| Compound | Symmetry | System | experiment | Method | V/N [Å^3/atom] |
|---|---|---|---|---|---|
| Nowotny–Juza LiMgAs | - | - | - | PBEsol | 19.4 |
| RbNaAu2 | I4/mcm | - | - | r2SCAN+rVV10 | 27.8 |
| GaAlP2 | R3m | - | - | PET-MAD-S 1.6 (machine-learned potential) | 20.4 |
| SrPbF6 | R-3 | - | SrPbF6 (P42/mmc): volume = 15.20 Å³/atom (diffraction) | r²SCAN | 13.5 |
| tin dioxide (SnO2) | P-3m1 | - | SnO2 (P42/mnm): volume = 11.91 Å³/atom (diffraction) | PET-OMat-S+D3(BJ) (machine-learned potential) | 13.7 |
| silica (SiO2) | Cc | at 3 GPa | SiO2 (Cc) at ambient pressure: volume = 14.65 Å³/atom (diffraction) | PET-OMAD-S (machine-learned potential) | 13.5 |
| AuGa2 | Fm-3m | at 10 GPa | AuGa2 (Fm-3m) at ambient pressure: volume = 18.57 Å³/atom (diffraction) | r²SCAN | 17.3 |
| LiMnGe2O6 | Cmce | - | - | r2SCAN+U+rVV10 | 11.2 |
| zinc-blende aluminum arsenide | F-43m | - | volume = 22.67 Å³/atom (diffraction) | r²SCAN | 22.9 |
| NiAs-type titanium monosulfide | - | - | volume = 15.18 Å³/atom (diffraction) | PET-OMAD-S (machine-learned potential) | 14.3 |
| HfGeS | P4/nmm | - | volume = 17.25 Å³/atom (diffraction) | PBEsol | 16.9 |
| LiTi4CrBi2 | I4/mcm | - | - | r²SCAN | 18.9 |
| TaNbAsP | Imm2 | - | - | PET-OMat-S (machine-learned potential) | 16.9 |
| CdClF | Imma | - | - | r²SCAN | 21.4 |
| Rh2Ge3Te3 | R-3 | - | - | r2SCAN+rVV10 | 22.5 |
| CsKV2S6 | P1 | - | - | r²SCAN | 26.6 |
| CdSnSe2 | P-4m2 | - | - | WC | 32.3 |
| Mg6VO8 | I4/mmm | - | - | PBE+U | 10.2 |
| Ca2BiH | R-3m | - | - | r²SCAN | 25.6 |
| HfScN2 | P4/nmm | 2 + 2 superlattice | - | PBE | 11.6 |
| Cs5PtSeI | R3m | no spin | - | r²SCAN | 45.6 |
| CuSe | F-43m | - | CuSe (P63/mmc): volume = 19.31 Å³/atom (diffraction) | r²SCAN | 20.1 |
| Nb5B8F2 | P-3m1 | - | - | r²SCAN | 10.2 |
| hcp yttrium | P6_3/mmc | +1.5% biaxial strain in the (0001) plane | unstrained Y (P63/mmc): volume = 33.79 Å³/atom (diffraction) | PET-OMat-S (machine-learned potential) | 33.5 |